{"compound": "Ca₂BaF₆", "space_group": "Immm, #71", "method": "r²SCAN", "density [g/cm³]": 3.96, "cohesive energy [eV/atom]": 5.45}
{"compound": "VTi₂CN₂", "space_group": "I4/mmm, #139", "method": "r²SCAN", "energy of formation [eV per atom]": -1.49}
{"compound": "Ge3Si", "space_group": "P-4m2", "system": "+1.5% uniaxial strain along [001]", "method": "SevenNet-l3i5 (machine-learned potential)", "volume [Å³ per atom]": 22.9}
{"compound": "ScLiTe₂", "space_group": "P3̄m1, #164", "method": "HSE06", "calculated least direct gap [eV]": 2.06}
{"compound": "CrUO6", "space_group": "C2/c", "method": "r2SCAN+U", "volume [Å³ per atom]": 17.6}
{"compound": "Ca5In2Sb6", "space_group": "Pbam", "method": "r²SCAN", "density [g/cm³]": 4.81, "energy above competing phases [meV/atom]": -20, "cohesive energy [eV/atom]": 3.28, "measured": "density 4.9 g/cm³ (orthorhombic, calculated density)"}
{"compound": "gallium monophosphide (GaP)", "system": "at 2 GPa", "method": "PET-OMAD-S (machine-learned potential)", "remark": "without LO-TO splitting", "top optical phonon [cm⁻¹]": 359, "measured": "GaP (zincblende, F-43m) at ambient pressure: highest zone-centre phonon 365 cm⁻¹ (quoted experimental phonon frequency)"}
{"compound": "Ni3Sb", "space_group": "Pmmn", "method": "PBEsol+DMFT at 600 K with a fixed double counting", "magnetic ions' share of the states at the poorer edge of the gap by DMFT, taken as 0 if there is no gap or a wide band sets it [%]": 0.0}
{"compound": "SrBiI", "space_group": "P4/nmm", "method": "rev-vdW-DF2", "energy of formation [eV per atom]": -1.23}
{"compound": "rock-salt zirconium(IV) carbide", "space_group": "Fm3̄m, #225", "method": "PBE", "density of states within about 0.2 eV of the Fermi level [states/eV per atom]": 0.151, "mean Fermi velocity [10⁵ m/s]": 5.602, "Drude plasma energy (mean over directions) [eV]": 3.175, "resistivity times mean free path, ρλ (mean over directions) [10⁻¹⁶ Ω m²]": 31.42}
{"compound": "molybdic anhydride (MoO₃)", "space_group": "P6₃/m, #176", "method": "G0W0 with the Bethe-Salpeter equation (from r2SCAN)", "remark": "estimated for the indirect exciton, with the direct one at 3.43 eV", "calculated optical gap by G0W0 and the Bethe-Salpeter equation [eV]": 3.29, "measured": "MoO3 (α, orthorhombic, Pnma): optical gap 3.1 eV (powder, 298 K, approximate, UV-Vis diffuse reflectance)"}
{"compound": "GaZn₂CuTe₄", "space_group": "I4̄, #82", "method": "r2SCAN+rVV10", "energy of formation [eV per atom]": -0.42}